niobium arsenide (NbAs) (P-6m2)
functional: r²SCAN
electron-phonon coupling strength: 0.08
percentage of the electron-phonon coupling constant λ from the three lowest branches: 59 %
SC transition temperature (Tc): 0.00 K
superconducting Tc from anisotropic theory: 0.00 K
γ (with electron-phonon mass enhancement): 0.93 mJ/(K² mol of formula units)
N(EF) for both spins: 0.18 per eV per atom
experimental value: NbAs (I41md): Sommerfeld coefficient = 0.09 mJ/(mol K²) (below 7 K, by thermal relaxation calorimetry, on three single crystals together)

α-molybdenum disilicide (I4/mmm)
functional: r²SCAN
electron-phonon coupling strength: 0.08
percentage of the electron-phonon coupling constant λ from the three lowest branches: 40 %
SC transition temperature (Tc): 0.00 K
superconducting Tc from anisotropic theory: 0.00 K
γ (with electron-phonon mass enhancement): 0.52 mJ/(K² mol of formula units)
N(EF) for both spins: 0.07 per eV per atom
experimental value: Sommerfeld coefficient = 0.57 mJ/(mol K²) (low-temperature specific heat)